Calculated properties

Rh$_{2}$ZrIn in I4/mmm, #139
functional: r²SCAN
E above hull: 0.0 meV/atom
cohesive energy E$_{c}$: 5.59 eV per atom
D(E$_{F}$): 0.30 per eV per atom
band-structure Sommerfeld coefficient γ$_{band}$: 2.80 mJ/(mol K²)
calculated density: 10.14 g/cm3

Ag2ZnSiSe2S2 in C2, element: Zn
functional: r2SCAN, harmonic
first phonon band gap edge ratio from r2SCAN (upper/lower, 1 when there is no gap): 1.08
vibrational zero-point energy at the r²SCAN level: 34.2 meV/atom
S$_{vib}$(298 K, r2SCAN): 293.6 J/(mol K)
Zn phonon band center from r2SCAN: 136 cm-1
Zn-sublattice mean force constant at the r2SCAN level: 89 N/m
one-dimensional root-mean-square displacement of zinc at 0 K from r2SCAN: 0.05099 Å

Y$_{6}$CuTe$_{5}$ in C2/m, #12
functional: r2SCAN+rVV10
E above hull: 0.0 meV/atom
cohesive energy E$_{c}$: 4.94 eV per atom
D(E$_{F}$): 0.29 per eV per atom
band-structure Sommerfeld coefficient γ$_{band}$: 8.2 mJ/(mol K²)
calculated density: 6.01 g/cm3
formation energy per atom including spin-orbit coupling: -1.375 eV per atom

La$_{3}$Al$_{4}$Ge$_{4}$ in C2/m, #12
functional: r²SCAN
E above hull: 99 meV/atom
cohesive energy E$_{c}$: 4.38 eV per atom
D(E$_{F}$): 0.31 per eV per atom
band-structure Sommerfeld coefficient γ$_{band}$: 7.9 mJ/(mol K²)
calculated density: 5.44 g/cm3

Ba$_{2}$PdPt$_{2}$ in C2/c, #15
functional: r²SCAN
E above hull: 74 meV/atom
cohesive energy E$_{c}$: 4.66 eV per atom
D(E$_{F}$): 0.27 per eV per atom
band-structure Sommerfeld coefficient γ$_{band}$: 3.20 mJ/(mol K²)
calculated density: 10.14 g/cm3
formation energy per atom including spin-orbit coupling: -0.713 eV per atom

CuAmS2 in P21/c
functional: r²SCAN
E above hull: 0.0 meV/atom
cohesive energy E$_{c}$: 4.40 eV per atom
D(E$_{F}$): 0.60 per eV per atom
band-structure Sommerfeld coefficient γ$_{band}$: 5.68 mJ/(mol K²)
calculated density: 7.92 g/cm3
formation energy per atom including spin-orbit coupling: -1.400 eV per atom

Sc$_{2}$CuZn$_{16}$ in R3m, #160
functional: r²SCAN
E above hull: 9 meV/atom
cohesive energy E$_{c}$: 2.08 eV per atom
D(E$_{F}$): 0.28 per eV per atom
band-structure Sommerfeld coefficient γ$_{band}$: 12.5 mJ/(mol K²)
calculated density: 7.11 g/cm3

amorphous Fe85P15
functional: r²SCAN
remark: a learned potential made the glass
vibrational entropy at 300 K: 3.40 k_B per atom
ZPE: 39.3 meV/atom

BaPbScTaO$_{6}$ in R3m, #160
functional: r2SCAN, harmonic, at constant volume
harmonic heat capacity C$_{V}$ at 298 K (r2SCAN): 205 J/(mol K)

a-Hf$_{0.31}$Al$_{0.3}$Ti$_{0.21}$Y$_{0.18}$O$_{x}$
functional: r2SCAN+rVV10
remark: a learned potential made the glass
vibrational entropy at 300 K: 2.14 k_B per atom
ZPE: 74.4 meV/atom

rock-salt GaN in Fm-3m
functional: PBEsol
direction-averaged CLTE at 300 K: 13.54 10⁻⁶/K
heat-capacity-weighted average of the mode Grüneisen parameters at 300 K: 2.645
C$_{P}$(T = 300 K): 41.64 J/(mol K)
entropy at 298.15 K: 40.54 J/(mol K)
expt.: GaN (P63mc): heat capacity 35.4 J/(mol K) (single crystal, 298 K, DSC), standard entropy 36.5 J/(mol K) (powder, 298 K, heat-capacity calorimetry); GaN (hexagonal, P63mc): linear thermal expansion coefficient 5.59 10⁻⁶/K (used for in-plane mismatch)

Cs$_{2}$LiGaF$_{6}$ in P-3m1, #164
functional: r²SCAN
molar heat capacity at constant volume at 50 K: 69 J/(mol K)
molar heat capacity at constant volume at 100 K: 125 J/(mol K)
molar heat capacity at constant volume at 200 K: 190 J/(mol K)
molar heat capacity at constant volume at 298 K: 217 J/(mol K)
molar heat capacity at constant volume at 600 K: 240 J/(mol K)
molar heat capacity at constant volume at 1000 K: 246 J/(mol K)

Ta4Pd in I4/m, at 2.5 GPa
functional: PBEsol+DMFT
Sommerfeld coefficient γ: 11.700 mJ/(mol K²)

TiAlC in P4/nmm
functional: PBEsol+DMFT
Sommerfeld coefficient γ: 3.771 mJ/(mol K²)

CuMnO$_{3}$ in P-1, #2
functional: r2SCAN+U
molar heat capacity at constant volume at 50 K: 8.5 J/(mol K)
molar heat capacity at constant volume at 100 K: 30.0 J/(mol K)
molar heat capacity at constant volume at 200 K: 69.5 J/(mol K)
molar heat capacity at constant volume at 298 K: 92.0 J/(mol K)
molar heat capacity at constant volume at 600 K: 114.5 J/(mol K)
molar heat capacity at constant volume at 1000 K: 121.0 J/(mol K)

Co$_{2}$IrZn in P4/mmm, #123
functional: PBEsol+DMFT
Sommerfeld coefficient γ: 72.36 mJ/(mol K²)